Computed values

* monoclinic lead palladium bromide Pb2PdBr6 in P2_1/c, no. 14: r²SCAN+rVV10 cell volume per atom 29.1 A^3/atom
* tetragonal K-Pt-Sn compound KPt2Sn2 in P4/nmm, no. 129: r²SCAN+rVV10 cell volume per atom 23.2 A^3/atom
* cubic Y-Cu-Al compound YCu2Al in Fm-3m, no. 225: r2SCAN cell volume per atom 16.6 A^3/atom
* tetragonal PbTiO3 in P4mm, at 15 GPa: PET-OMat-S (machine-learned potential) cell volume per atom 11.7 A^3/atom [experiment: PbTiO3 (P4mm) at ambient pressure: volume = 12.66 Å³/atom (90 K, diffraction)]